{"formula": "rhombohedral iridium fluoride (IrF3)", "sg": "R-3c", "case": "missing F atom", "xc": "r2SCAN with HSE06 band edges", "remark": "further charges may be stable", "unpaired electrons (charge 0)": 1, "unpaired electrons (charge -1)": 0.00}
{"formula": "monoclinic tantalum nickel selenide (Ta2NiSe7)", "sg": "C2/m", "xc": "HSE06+SOC", "undoped conductivity over relaxation time (best conducting, 300 K) [×10¹⁸ per Ω m s]": 35, "undoped conductivity over relaxation time (best conducting, 600 K) [×10¹⁸ per Ω m s]": 40, "undoped conductivity over relaxation time (best conducting, 900 K) [×10¹⁸ per Ω m s]": 47, "undoped conductivity over relaxation time (second, 300 K) [×10¹⁸ per Ω m s]": 12, "undoped conductivity over relaxation time (second, 600 K) [×10¹⁸ per Ω m s]": 11, "undoped conductivity over relaxation time (second, 900 K) [×10¹⁸ per Ω m s]": 11}
{"formula": "Ba3PoSe2", "sg": "P-3m1", "xc": "r2SCAN+rVV10", "hole mass (in the ab plane) [m_e]": 0.81, "hole mass (along c) [m_e]": 2.5}
{"formula": "orthorhombic gallium aluminum nitride (GaAl3N4)", "sg": "Pmn21", "case": "C atom occupying a N lattice site, site 2a: 0 0.17 0.39", "xc": "r2SCAN with HSE06 band edges", "transition level above valence band (0/-1) [eV]": 1.68, "transition level below conduction band (0/-1) [eV]": 3.29}
{"formula": "monoclinic Mn2Pb2S3Te", "sg": "Pm", "xc": "DFT-PBEsol", "remark": "not the ground state", "formation energy [eV/atom]": -0.3}
{"formula": "a-ZrSiOx (Zr:Si = 64:36)", "xc": "r2SCAN+rVV10", "remark": "a learned potential made the glass", "harmonic heat capacity (100 K) [J/(g K)]": 0.196, "harmonic heat capacity (150 K) [J/(g K)]": 0.308, "harmonic heat capacity (200 K) [J/(g K)]": 0.397, "harmonic heat capacity (250 K) [J/(g K)]": 0.466, "harmonic heat capacity (300 K) [J/(g K)]": 0.518, "harmonic heat capacity (400 K) [J/(g K)]": 0.591}
{"formula": "clinopyroxene FeNaGe2O6 (001)", "case": "5.3 Å thick", "xc": "MS1", "remark": "not the ground state", "net magnetic moment [μB/atom]": 0.5}
{"formula": "orthorhombic niobium silicide (NbSi2)", "sg": "Cmcm", "xc": "rVV10", "calculated band gap [eV]": 0.0, "experiment": "NbSi2 (P6222): band gap = 0 eV (a metal, no gap)"}
{"formula": "Sc2O2Se", "sg": "P-3m1", "case": "-1% uniaxial strain along [0001]", "xc": "DFT (r2SCAN)", "mean transverse strain [%]": 0.285}
{"formula": "CaTaSbO6", "sg": "P-31c", "xc": "DFT (r2SCAN)", "volume [Å³/atom]": 13}
{"formula": "tetragonal barium rhodium germanide (BaRhGe3)", "sg": "I4mm", "xc": "DFT (r2SCAN)", "rms displacement at 298 K (Ba, c) [Å]": 0.085, "rms displacement at 298 K (Ba, perpendicular to c) [Å]": 0.085, "rms displacement at 298 K (Rh, c) [Å]": 0.073, "rms displacement at 298 K (Rh, perpendicular to c) [Å]": 0.077, "rms displacement at 298 K (Ge, c) [Å]": 0.087, "rms displacement at 298 K (Ge, perpendicular to c) [Å]": 0.095}
{"formula": "rhombohedral cerium protactinium uranium nitride (Ce4Pa3UN8)", "sg": "R-3m", "xc": "DFT (r2SCAN)", "magnetisation [T]": 0.035, "spin polarisation at Fermi level [%]": -6}
{"formula": "Rb2AuCuTe2", "sg": "C2/m", "xc": "DFT (r2SCAN)", "volume [Å³/atom]": 39}
{"formula": "2H-VS2", "xc": "r2SCAN+rVV10", "energy above hull [meV/atom]": 56, "cohesive energy [eV/atom]": 4.70, "density [g/cm³]": 3.27}
{"formula": "trigonal silver aluminum sulfide (AgAlS2)", "sg": "P3m1", "xc": "DFT (r2SCAN)", "electron mass (in the ab plane) [m_e]": 0.33, "electron mass (along c) [m_e]": 0.20}
{"formula": "tetragonal Pt-Co-Sn compound Pt5Co2Sn", "sg": "I4/mmm", "xc": "MS-B86bl", "calculated band gap [eV]": 0.0}